Computed values

crystal, symmetry, case, measured, method, remark, result
Mg4Rh2Ag3, "P-3m1, no. 164", -, -, DFT (r2SCAN), -, unscreened intraband plasma energy 5.35 eV; smallest principal Drude plasma energy ħω_p 4.61 eV; position of the lowest plasmon resonance 10.68 eV; plasmonic figure of merit −ε′/ε″ at 633 nm 0.90; fraction of incident sunlight absorbed by an opaque specimen 32 %; daylight transmittance of a 10 nm film 37 %
K2NaAlAs2, "Ibam, no. 72", -, "density 2.85 g/cm³ (orthorhombic, X-ray density)", r2SCAN+rVV10, -, energy above hull (E_hull) 0.0 meV atom⁻¹; E_coh 2.87 eV/atom; density 2.89 g/cc
Cu2PtSe4, "Imma, no. 74", -, -, DFT (r2SCAN), -, reflectance at 450 nm 45 %; reflectance at 550 nm 47 %; reflectance at 633 nm 48 %; reflectance at 650 nm 48 %
Ba2TiOF6, Cc, -, -, r2SCAN+U+rVV10, -, shear modulus 32 GPa; modulus of elasticity 83 GPa
Sn3Ge5, P-43m, -, -, DFT (PBEsol), -, wavenumber of the lowest-lying optical phonon at the Brillouin zone centre (negative if imaginary) 50.10 cm^-1
MgBeSi2P4, "I-4, no. 82", compare: mixture, -, RPBE, -, V0 (RPBE) 19.40 Å³/atom; RPBE enthalpy of formation ΔHf at 0 K -0.354 eV/atom
aluminate sodalite Ca4Al6O12Te, -, -, -, DFT (r2SCAN), -, zz component of the Ca electric-field-gradient tensor in its principal axis system 2.08 ×10²¹ V/m²; EFG asymmetry parameter η at the Ca site 0.00; abs(CQ) for Ca 2.05 MHz; highest-frequency Ca NQR line 0.440 MHz; zz component of the Al electric-field-gradient tensor in its principal axis system 1.06 ×10²¹ V/m²; EFG asymmetry parameter η at the Al site 0.00
Pb2TiO(SeO3)2ClF, "P2_1, no. 4", -, -, DFT (r2SCAN), -, bandgap pressure coefficient αP -32.7 meV/GPa; theoretical V(dE_g/dV) 1.32 eV; theoretical volume deformation potential of the minimum direct band gap 1.02 eV; bulk modulus 40.3 GPa
Sc4Rh, I4/m, -, -, DFT (r2SCAN), "The state that began with all its spins parallel has lost its moments, and lies 15 meV per spin above this order in r2SCAN, which is far more than parallel spins do in the model. So its spins don't follow the model, and none of these values can be relied on", average scandium spin moment with its induced spin polarisation included 0.28 Bohr magnetons
Cd4ZnSe5, I-4m2, -, -, DFT (PBEsol), -, wavenumber of the lowest-lying optical phonon at the Brillouin zone centre (negative if imaginary) 34.38 cm^-1
BaC2, C2/c, "(111) surface, ending in C over Ba, from the bulk band edges", -, DFT (r2SCAN), -, surface ionisation energy 4.85 eV
TaFe, "Pm-3m, no. 221", -, -, DFT (r2SCAN), -, E_f -0.05 eV/atom
MnFeB3, "Cmcm, no. 63", "double counting: fixed, bands: pbesol, kelvin: 600", -, PBEsol+DMFT at 600 K with a fixed double counting, -, "minimum of the magnetic-ion character at the VBM and at the CBM (DMFT, 0 if gapless or if the gap is set by a wide band) 0.00 %"
SO2, Pmc21, -, SO2 (Aea2): highest zone-centre phonon 1322 cm⁻¹ (infrared absorption), PET-OMat-S+D3(BJ) (machine-learned potential), without LO-TO splitting, maximum zone-center phonon frequency (no LO-TO splitting) 1186 cm^-1
CaFeV(P2O7)2, "P1, no. 1", -, -, r2SCAN+U, -, shortest P–O distance 1.49 angstrom; shortest Fe–O distance 1.95 angstrom; shortest V–O distance 1.95 angstrom; shortest Ca–O distance 2.33 angstrom
La2IrPt3Sn4, "P-4m2, no. 115", -, -, DFT (r2SCAN), -, DOS(EF) (with SOC) 0.55 per eV per atom
CsYbI3, Pnma, -, -, r2SCAN+rVV10, -, stiffness matrix element C11 29.1 GPa; stiffness matrix element C12 12.1 GPa; stiffness matrix element C13 15.9 GPa; stiffness matrix element C22 35.8 GPa; stiffness matrix element C23 13.5 GPa; stiffness matrix element C33 21.8 GPa
Ge3MoN3, "P4/nmm, no. 129", -, -, DFT (r2SCAN), -, density 5.20 g/cc; energy relative to competing phases 347 meV atom⁻¹; E_coh 4.43 eV/atom; electronic DOS g(EF) 0.35 per eV per atom
θ-Al2O3, C2/m, -, -, DFT (r2SCAN), -, STH binding energy 0.683 eV; hole polaron level above the VBM 2.08 eV
fergusonite YbTaO4, "C2/c, no. 15", -, -, r2SCAN and HSE06, -, vibrational frequency with the highest IR intensity 537 cm^-1; band strength A of the most intense IR absorption 1323 km/mol; total IR intensity 5979 km/mol; highest infrared-active longitudinal optical mode frequency 836 cm^-1
Cu3(TeO3)2I2, C2/m, -, -, r2SCAN+rVV10, -, energy above hull (E_hull) 13 meV atom⁻¹; E_coh 3.67 eV/atom; density 5.34 g/cc; formation energy with SOC -0.782 eV/atom
Cu2InGaTe2Se2, "C2, no. 5", -, -, r2SCAN + spin-orbit coupling, "The undoped crystal's own electrons and holes change the coefficient by 10 μV/K or more up to 10¹⁹ per cm³ at 600 K and up to 10¹⁹ at 900 K, and the second set's often at heavier doping and lower temperature too. Those values, of which some even have their sign reversed, hang on the gap, and on giving electrons and holes the same relaxation time. r2SCAN usually makes a gap too narrow. HSE06 gives these bands a gap of 0.84 eV", "σ3/τ (undoped, 300 K) 0.0047 ×10¹⁸ per Ω m s; σ3/τ (undoped, 600 K) 0.18 ×10¹⁸ per Ω m s; σ3/τ (undoped, 900 K) 0.73 ×10¹⁸ per Ω m s"
LiCdRuF6, P-31c, -, -, hybrid DFT (HSE06), -, theoretical electronic band gap 2.78 eV
Ca3Zn9In2, "Immm, no. 71", -, -, DFT (r2SCAN), -, shortest Zn–Zn bond length 2.53 angstrom; shortest Zn–In distance 2.72 angstrom; shortest Ca–Zn distance 3.06 angstrom